Calculated properties

We ran r2SCAN+rVV10 on KNa2PS4 [I-42m] and found that its atomic volume is 24.4 Å3/atom.

We ran DFT (LDA) on w-BN [P63mc] and found that its atomic volume is 5.8 Å3/atom. When BN (F-43m) is measured, the volume is 5.91 Å³/atom (diffraction).

When InAlP2 [P-4m2] is calculated with DFT-PBEsol, the atomic volume is 22.7 Å3/atom.

We ran DFT (r2SCAN) on Rb2AgO2 [C2/m] (spin-paired calculation) and found that its atomic volume is 20.8 Å3/atom.